compound; symmetry; case; theory; remark; result; experiment
Zn0.125Cd0.125Mg0.75S0.75Se0.25/MgS0.8125Se0.125Te0.0625 on GaAs(110); -; -; HSE06 with spin–orbit coupling; -; "conduction band discontinuity ΔE_c (positive if higher in the second layer) 0.297 eV; valence band discontinuity ΔE_v (positive if higher in the first layer) -0.226 eV; calculated energy gap of the first layer 3.536 eV; calculated energy gap of the second layer 3.607 eV"; -
Ba2MgZn3; Cmcm, #63; -; r2SCAN; -; "shear modulus of elasticity 12.1 GPa; elastic modulus 30.8 GPa; Poisson ratio (ν) 0.27; calculated density 4.67 g/cc; bulk modulus (K) 21.7 GPa; A_U 0.27"; -
RbCN3O6; P2_1/c, #14; -; r2SCAN; -; calculated band gap 2.57 eV; -
GaAl4As5; R3m, #160; temperature: 300; r²SCAN+rVV10; -; lattice contribution to the c-axis thermal conductivity at 300 K from Boltzmann transport theory at the r2SCAN level 29.29 W/m·K; -
Sc6PdSi2; P-62m, #189; -; r2SCAN; -; "real part of the dielectric constant at a wavelength of 633 nm 2.9; imaginary permittivity ε″ at 633 nm 11"; -
Hf3Co2In3; P-62m; -; r2SCAN; -; "σ_abs/V for a small spherical nanoparticle in water at λ = 400–700 nm 12 μm²/μm³; σ_abs/V for a small spherical nanoparticle in water at λ = 700–1350 nm 4.2 μm²/μm³"; -
ZnO(10-10) with a W2C(010) overlayer; -; -; r²SCAN+rVV10; this method failed a lab check: work of separation; W_sep 2.76 J m-2; -
CaMgZn; P-62m, #189; -; r2SCAN; -; "interband part of Im ε(ω) at a photon energy of 3 eV 4.8; interband part of Im ε(ω) at a photon energy of 5 eV 3.0"; -
NiPd3Se4; P42/m; -; r2SCAN; -; "Ni 3d projected DOS at the Fermi level (states/eV per Ni atom) 0.13; Pd 4d projected DOS at the Fermi level (states/eV per Pd atom) 0.020; Se 4p projected DOS at the Fermi level (states/eV per Se atom) 0.034"; -
Mg2(BO3)F; Pnma; -; r2SCAN; -; "elastic stiffness C44 36.5 GPa; elastic stiffness C55 82.0 GPa; elastic stiffness C66 42.6 GPa"; -
BaSi(PO4)2; R-3m, #166; -; r²SCAN shifted to the HSE06 gap; -; "direct absorption onset at α = 1 μm⁻¹ 7.45 eV; calculated energy difference ΔE (absorption onset minus band gap) 0.95 eV; direct absorption onset at α = 10 μm⁻¹ 7.94 eV; absorption coefficient at 589 nm from direct transitions 0.00 per μm; ideal solar cell efficiency η (thickness L = 0.5 μm, direct absorption) 0.0 %"; -
TbPSe4; P-1, #2; -; r²SCAN+rVV10; 4f levels left out; "formation energy relative to the convex hull 0.0 meV per atom; calculated density 5.19 g/cc"; -
Ba10MnRu4O20; I4/mmm; -; r²SCAN+U; -; "principal EFG component V_zz at the Mn site -0.73 ×10²¹ V/m²; manganese electric field gradient (EFG) asymmetry parameter 0.00; magnitude of C_Q(Mn) 5.82 MHz; highest Mn NQR frequency 1.75 MHz"; -
Ca2Cu3AuGa4; P-4m2; -; r2SCAN; -; "Ca 3d projected DOS at the Fermi level (states/eV per Ca atom) 0.43; Cu 3d projected DOS at the Fermi level (states/eV per Cu atom) 0.11; Au 5d projected DOS at the Fermi level (states/eV per Au atom) 0.12; Ga 4s projected DOS at the Fermi level (states/eV per Ga atom) 0.045; Ga 4p projected DOS at the Fermi level (states/eV per Ga atom) 0.56"; -
K3La3ZrSe8; R-3m, #166; -; r²SCAN+rVV10; -; effective mass of electrons 0.82 m_0; -
Y4RuAg; F-43m; -; r2SCAN; -; "interband part of Im ε(ω) at a photon energy of 0.5 eV 59; interband part of Im ε(ω) at a photon energy of 0.75 eV 34; interband part of Im ε(ω) at a photon energy of 1 eV 38; interband part of Im ε(ω) at a photon energy of 1.25 eV 30; interband part of Im ε(ω) at a photon energy of 1.5 eV 24; interband part of Im ε(ω) at a photon energy of 2 eV 24"; -
CsKAgSb; P21/m; -; r²SCAN+rVV10; -; "electron effective mass for density of states calculations 0.48 m_0; effective DOS N_c (T = 300 K) 8.4e+18 cm^-3; ΔE to next CB 0.61 eV; hole mass 3.2 m_0; density-of-states mass m_d* for holes 5.0 m_0; valence band effective density of states N_v at 300 K 2.8e+20 cm^-3"; -
Fr2LuInI6; Fm-3m, #225; -; r²SCAN+rVV10; -; "calculated minimum direct band gap 2.62 eV; bandgap calculated with spin–orbit coupling (SOC) 2.54 eV; calculated smallest direct gap including spin–orbit coupling (SOC) 2.54 eV"; -
hcp Fe; P6_3/mmc, #194; -1.5% biaxial strain in the (11-20) plane; LDA; -; mean atomic volume 9.4 Å^3/atom; unstrained Fe (Im-3m): volume = 11.78 Å³/atom (diffraction)
TaPd9Al2; P4/mmm, #123; -; r2SCAN; -; "elastic stiffness C11 257 GPa; elastic stiffness C12 165 GPa; elastic stiffness C13 159 GPa; elastic stiffness C33 245 GPa; elastic stiffness C44 105 GPa; elastic stiffness C66 109 GPa"; -
Cu2O; Pn-3m; Cl on O's site next to Na on Cu's site; HSE06; Cl_O–Na_Cu(-1) has rearranged away from the named sites; "metastable (0/−) CTL above the VBM 1.25 eV; metastable (0/−) CTL below the CBM 0.78 eV"; -
Hf3ZrC2; R-3m; -; r2SCAN; -; ΔE_f -0.73 eV atom⁻¹; -
rhombohedral Ga2O3(0001) on a LaBO3(100) substrate; -; -; r²SCAN+rVV10 with HSE06 band edges; -; "valence band discontinuity ΔE_v (positive if higher in the film) -0.20 eV; conduction band discontinuity ΔE_c (positive if higher in the film) -2.30 eV"; -
Ba2SrPd2; Immm, #71; -; r2SCAN; -; "Ba 5d projected DOS at the Fermi level (states/eV per Ba atom) 0.59; Sr 4d projected DOS at the Fermi level (states/eV per Sr atom) 0.43; Pd 4d projected DOS at the Fermi level (states/eV per Pd atom) 0.10"; -
HfV2S4Se2; P-3m1; -; r²SCAN+rVV10; -; "density of electronic states g(E) within roughly 0.2 eV on either side of the Fermi level 0.339 states/eV per atom; near-E_F spin polarization 85.09 %; Voigt–Reuss–Hill shear modulus 13.16 GPa; E_VRH 35.26 GPa; elastic stiffness constant C11 88.36 GPa; elastic stiffness constant C12 65.01 GPa"; -
PbSe(110) with a ScNbO4(110) overlayer; -; -; r²SCAN+rVV10; -; "W_sep 0.52 J m-2; shortest interatomic distance across the interface 2.38 Å; interface dipole Δ -0.25 eV"; -
Ca2NiRh3Ga4; P-4m2, #115; -; r2SCAN; -; "ħω_p 4.13 eV; rms band velocity at the Fermi level 5.64 ×10⁵ m/s; ρλ 16.7 ×10⁻¹⁶ Ω m²; smallest intraband plasma frequency 3.35 eV; maximum plasma frequency 4.47 eV; resistivity scaling figure of merit ρλ for the best axis 14.3 ×10⁻¹⁶ Ω m²"; -
Ba2PdAg3Bi4; P-4m2, #115; -; r²SCAN+rVV10; -; "Ba 5d projected DOS at the Fermi level (states/eV per Ba atom) 0.37; Pd 4d projected DOS at the Fermi level (states/eV per Pd atom) 0.51; Ag 4d projected DOS at the Fermi level (states/eV per Ag atom) 0.084; Bi 6s projected DOS at the Fermi level (states/eV per Bi atom) 0.032; Bi 6p projected DOS at the Fermi level (states/eV per Bi atom) 0.62"; -
Tb3Zn11; Immm, #71; -; r2SCAN; -; "L* (CIELAB colour) 80; a* (CIELAB colour) 4; CIELAB b* -1; CIE 1976 a,b chroma 4"; -
Li4Sr3As2P2; Immm, #71; -; r2SCAN; -; "magnitude of C_Q(As) 23.0 MHz; highest As NQR frequency 12.3 MHz; principal EFG component V_zz at the P site 12.0 ×10²¹ V/m²; phosphorus electric field gradient (EFG) asymmetry parameter 0.09"; -
PtCuAl6; P-6m2, #187; -; r2SCAN; -; calculated band gap 0.00 eV; -
Sr3Ga2O6; I4/mmm, #139; H_{i} defect; DD-RSH-CAM; -; "(+/−) CTL above the VBM 3.16 eV; (+/−) CTL below the CBM 1.17 eV"; -